1. Hg2MoO4 (P2/c): r²SCAN+D4 magnetization M 0.0 μB/atom
2. α-hafnium, at 2 GPa: CHGNet 0.3.0 (machine-learned potential) min. optical phonon freq. at Γ (imag. as negative) 31.25 cm^-1
3. wurtzite cadmium telluride (P6_3mc): GGA-PBEsol min. optical phonon freq. at Γ (imag. as negative) 27.00 cm^-1, average κ_L at 300 K 4.852 W/m·K, lattice thermal conductivity perpendicular to the c axis at 300 K 4.712 W/m·K, κ_ph ∥ c at 300 K 5.132 W/m·K, mean phonon thermal conductivity κ_ph at 300 K, excluding phonon-isotope scattering 4.927 W/m·K; vs experiment: CdTe (F-43m): thermal conductivity = 7.5 W/(m K) (300 K), thermal conductivity = 0.06 W/(cm K) (300 K); CdTe (cubic, F-43m): thermal conductivity = 6.3 W/(m K) (300 K)
4. PbS19Sn2Zn19 (P3m1): r²SCAN ρ 4.51 g/cm3, energy relative to competing phases 29 meV atom⁻¹, cohesive energy (E_coh) 3.16 eV/atom, N(E_F) 0.03 per eV per atom
5. CuAu-ordered GaAlAs2 (P-4m2): PET-OMAD-S (machine-learned potential) (remark: without LO-TO splitting) highest-frequency Γ mode without LO–TO splitting 358 cm^-1
6. AgP2S6Sc (P-31c): HSE06+D3 enthalpy of formation -0.8 eV/atom
7. wurtzite ZnTe (P63mc), -0.5% biaxial strain in the (0001) plane: GGA-PBE (remark: doubtful) low-frequency dielectric constant 11; vs experiment: unstrained ZnTe (zincblende, F-43m): static permittivity = 10.3
8. Hf6AlPb2 (P-62m): r²SCAN+rVV10 V/N 22 A^3/atom